Computed values

crystal & space group & case & method & remark & result & experiment \\
\hline
NdAlGe & #109 & - & revPBE & - & unit-cell edge length a 4.301 angstrom; cell length c 14.834 angstrom & a = 4.226, c = 14.604 Å (tetragonal LaPtSi type, 20 K, neutron powder diffraction) \\
Cs4TlCa3Br12 & Im-3m & - & HSE06 & - & calculated band-gap energy 0.6 eV & - \\
Ca$_{5}$GaGe$_{2}$ & #140 & - & r²SCAN & - & N_3d(E$_{F}$) of Ca in states/(eV·Ca atom) 0.27; N_4s(E$_{F}$) of Ga in states/(eV·Ga atom) 0.003; N_4p(E$_{F}$) of Ga in states/(eV·Ga atom) 1.01; N_4s(E$_{F}$) of Ge in states/(eV·Ge atom) 0.002; N_4p(E$_{F}$) of Ge in states/(eV·Ge atom) 0.36 & - \\
Fe & #225 & (111) facet, 9.8 Å thick layer & HSE06 & doubtful & work function Φ 4.9 eV & Fe (Im-3m): work function 4.81 eV ((111) face) \\
Cs$_{2}$RbAsTe$_{3}$ & #15 & (110) facet & r2SCAN+rVV10 & - & surface IP 4.2 eV & - \\
Ca$_{2}$ScIr$_{7}$P$_{3}$ & #8 & - & r²SCAN & - & average volume of calcium atoms by Bader partitioning 11.7 Å^3; average volume of scandium atoms by Bader partitioning 8.9 Å^3; average volume of iridium atoms by Bader partitioning 19.1 Å^3; average volume of phosphorus atoms by Bader partitioning 14.4 Å^3 & - \\
Ni$_{2}$SbAs & #57 & - & r²SCAN & - & CIE 1976 lightness 81; colour parameter a* 0.00; b* value 20; C* (CIELAB color) 20 & - \\
Y6Te3Se2S & C2/m & - & r2SCAN+rVV10 & - & ⟨q$_{Bader}$⟩(Y) 1.64 e; ⟨q$_{Bader}$⟩(Te) -1.45 e; ⟨q$_{Bader}$⟩(Se) -1.67 e; ⟨q$_{Bader}$⟩(S) -2.11 e & - \\
Ag$_{2}$Au$_{2}$Sn & #156 & - & r²SCAN & - & formation enthalpy 0.1 eV atom⁻¹ & - \\
RuPdGaAl & Pmmm & - & r²SCAN & metallic, and in good metals electrons carry most of the heat & carrier thermal conductivity at 300 K according to the Wiedemann–Franz law 100 W/m-K; Pugh's ratio B/G 2.16; longitudinal acoustic velocity 5.93 km/s; sound velocity v$_{T}$ (shear mode) 3.17 km/s; mean sound velocity v$_{m}$ 3.54 km/s; Θ$_{D}$ 441 K; κ$_{ph}$,min 1.2 W/m-K & - \\
CdInSbTe & Pmm2 & - & r²SCAN & - & bulk modulus K 40 GPa & - \\
Y$_{2}$Pt$_{4}$ZnAl$_{3}$ & #115 & - & r²SCAN & - & wavelength at the reflectance minimum 420 nm; reflectance at the dip 34 % & - \\
BaSi$_{4}$O$_{9}$ & #150 & K substitutional on Ba & r2SCAN with HSE06 band edges & further charges may be stable & zero-phonon line for electron capture in charge state 0 5.02 eV; Franck-Condon shift d$_{FC}$ for capture of an electron by a center of charge 0 1.58 eV; mean phonon energy of the q → q − 1 electron-capture transition with q = 0 82 meV; lower bound on the HR factor for electron capture at charge 0 19.3; classical electron capture barrier ΔE$_{b}$ (initial charge 0) 1.88 eV; luminescence band maximum for radiative capture of an electron by the defect with charge 0 3.44 eV & - \\
1T-IrTe$_{2}$ & - & - & derived from Eliashberg theory (on r2SCAN's linear response, with PBEsol's spin-orbit correction) & - & superconducting thermodynamic critical field B$_{c}$ at T = 0 K 46 mT & - \\
Ti$_{2}$CrN & #164 & fixed Hf$_{2}$CrN cell & GGA-PBEsol & - & density of states within about 0.4 eV of the Fermi energy 0.940 states/eV per atom; maximum phonon frequency at Γ (simulation cell) 479.3 cm-1; maximum local spin moment 2.994 μB & - \\
Ti$_{3}$TaCo$_{4}$ & #166 & - & r²SCAN & - & DOS at the Fermi level 0.69 per eV per atom & - \\